First-principles data

α-CdSO4 by HSE06 -> density ρ 4.572 g cm⁻³, avg. NN distance r_NN 1.602 Å, unit-cell parameter a 6.518 Å, unit-cell edge length b 4.807 Å, cell length c 4.833 Å, mean Cd-site bond distance (CN = 6) 2.348 Å [experimental value: density 4.691 g/cm³ (orthorhombic), a = 6.558, b = 4.698, c = 4.719 Å (diffraction, on the paper's own axes)]
Zr10CoBi6 (space group P-31m) by r²SCAN -> DOS(E_F) (with SOC) 0.81 per eV per atom
HfZrO4 (space group Pc), F on O's site next to interstitial O, an ordered alloy by r²SCAN (remark: F_O–O_i(-1) has rearranged away from the named sites) -> binding energy for F_O^+ + O_i^2- -> (F_O–O_i)^- (positive = bound) 0.97 eV
MnRuP (space group Pnma) by r²SCAN -> N(E_F) 0.055 per eV per atom